Q: What does DFT-r2SCAN give for KNO2 [#8]?
A: The ε_∞ is 2.05, the ε_0 − ε_∞ is 2.25, the optical index n is 1.43, the refractive index anisotropy (Δn) is 0.219, the sub-gap reflectivity R is 0.032 and the electronic polarisability is 4.48 Å³ per formula unit.
Experimentally, KNO2 (R-3m) has a refractive index of 1.4 (at 589 nm, along c).

Q: What does DFT (LDA) give for AlO4P [#4]?
A: The atomic volume is 14.4 Å^3/atom.
When AlO4P (P3121) is measured, the volume is 12.86 Å³/atom (diffraction).

Q: What does DFT-r2SCAN give for MgHg3S4 [I-42m]?
A: The lowest zone-center optical phonon frequency (negative if imaginary) is 25.53 cm-1.

Q: What does HSE06+D3 give for AgAlP4Si2 [#31]?
A: The magnetization M is 0.00 μB per atom.

Task: estimate the DFT-r2SCAN result for GaO6Y3 [#36].
Answer: hole Fröhlich coupling constant 4.8 and dimensionless Fröhlich coupling strength for conduction electrons 1.8

Task: estimate the DFT-r2SCAN result for ScNb6Sn5 [R-3m].
Answer: plasma energy ħω_p 1.75 eV, root mean square (RMS) electron velocity on the Fermi surface 2.53 ×10⁵ m/s, ρ·λ 45.9 ×10⁻¹⁶ Ω m², ħω_p,min 1.03 eV, maximum plasma frequency 2.01 eV and ρλ product along the best axis 36.5 ×10⁻¹⁶ Ω m²

Q: What does r²SCAN+U+rVV10 give for CsErMnBr6 [P312]?
A: The electron density-of-states effective mass is 2.6 m_e, the N_C (300 K) is 1e+20 cm⁻³, the separation between the lowest conduction band and the next one of the same spin is 0.01 eV, the ΔE from CBM to opposite-spin CBM is 0.04 eV, the effective mass of holes is 7.3 m_e and the valence-band density-of-states effective mass is 6.6 m_e.

Q: What does r²SCAN+SOC give for Pb replacing Mo (Pb_Mo) (site 2 of 4) in Mo15Ta [#221] (1/30 substitution)?
A: The DOS near E_F (about ±0.4 eV) is 0.539 states/eV per atom.